* HfWAg (space group P4/nmm): PBEsol bulk modulus B 177 GPa
* monoclinic Zn2Sn2Sb3As (space group #5): r2SCAN+rVV10 bulk modulus B 53 GPa
* trigonal YbMg2Bi2 intermetallic (space group #164): r2SCAN+rVV10 bulk modulus B 42 GPa; vs measured: bulk modulus = 37.6 GPa (synchrotron XRD in a diamond anvil cell)
* hexagonal CaNi3B2 (calcium nickel boride) (space group #191): r2SCAN bulk modulus B 180 GPa
* tetragonal WRu3AlGa intermetallic (space group #139): PBEsol bulk modulus B 248 GPa
* Lu2SbO2 (space group I4/mmm): r2SCAN bulk modulus B 85 GPa
* FeCo6Pd (space group P3m1): PET-OMat-S (machine-learned potential) bulk modulus B 158 GPa
* TiNb2C2 (space group R-3m): PBEsol bulk modulus B 236 GPa
* BaAu2Sn2 (space group I4/mmm): PBEsol bulk modulus B 68 GPa
* orthorhombic HfV2AlIn3 intermetallic (space group #42): HSE06 bulk modulus B 121 GPa
* LiLuF4 (space group I41/a): r2SCAN, Reuss's bound at 300 K bulk modulus B 86 GPa; vs measured: bulk modulus = 85 GPa (tetragonal I4_1/a, Birch-Murnaghan fit to experimental P-V data)
* monoclinic BaW2O4(PO4)2 (space group #14): r2SCAN bulk modulus B 67 GPa
* Ca2AlTaO6 (space group P21/c): r2SCAN bulk modulus B 192 GPa
* tetragonal Sc2TiGeC (space group #123): PBEsol bulk modulus B 127 GPa
* triclinic FeV4O12 (iron vanadium oxide) (space group #1): r2SCAN+U bulk modulus B 46 GPa
* orthorhombic CaSc4O6 (calcium scandium oxide) (space group #63): r2SCAN bulk modulus B 162 GPa
* CaScSe2 (space group R-3m): PBEsol bulk modulus B 69 GPa
* Ti2Zn2Al (space group Cmmm): r2SCAN bulk modulus B 116 GPa
* tetragonal Ca5PdAg4 intermetallic (space group #123): r2SCAN bulk modulus B 44 GPa
* La5Y3 (space group Pmmm): r2SCAN bulk modulus B 28 GPa
* tetragonal Hf2Nb2Ru intermetallic (space group #139): r2SCAN bulk modulus B 163 GPa
* monoclinic NaGa(SO4)2 (space group #12): r2SCAN+rVV10 bulk modulus B 56 GPa
* orthorhombic Y3Pt2Al9 intermetallic (space group #71): r2SCAN bulk modulus B 95 GPa
* tetragonal Hf3TaRh2 intermetallic (space group #123): r2SCAN bulk modulus B 176 GPa
* Y2Au (space group Pnma): r2SCAN bulk modulus B 67 GPa
* monoclinic NiTaN2 (nickel tantalum nitride) (space group #12): r2SCAN bulk modulus B 220 GPa
* monoclinic PdTe5 (palladium telluride) (space group #10): r2SCAN+rVV10 bulk modulus B 42 GPa
* tetragonal NbPd6Au intermetallic (space group #123): r2SCAN bulk modulus B 189 GPa
* tetragonal CaIrAl3Ga3 intermetallic (space group #99): SevenNet-0 (machine-learned potential) bulk modulus B 79 GPa
* trigonal AlSnSbO6 (space group #163): r2SCAN bulk modulus B 214 GPa
* BaMg2AgAl (space group I4mm): PET-OMat-S (machine-learned potential) bulk modulus B 32 GPa
* AgAuGa4 (space group P4/mmm): r2SCAN bulk modulus B 76 GPa